DFT results

Crystal & Space group & Case & Method & Result & measured \\
\hline
rock-salt PbSe & Fm-3m & - & PBEsol & atomic volume 28.3 A^3/atom & volume = 28.71 Å³/atom (diffraction) \\
tetragonal NaVAs & P4/nmm, no. 129 & - & r²SCAN+rVV10 & atomic volume 19.0 A^3/atom & - \\
2H-silver nickel oxide & P63/mmc, no. 194 & - & r²SCAN & magnetization M 0.25 μB/atom & - \\
tetragonal ordered Mg0.5Zn0.5Te & I-42d, no. 122 & temperature: 300, carriers: electrons, doping: 19 & strained cells' stresses (r²SCAN+rVV10) & longitudinal elastic constant supplied to AMSET 68 GPa & - \\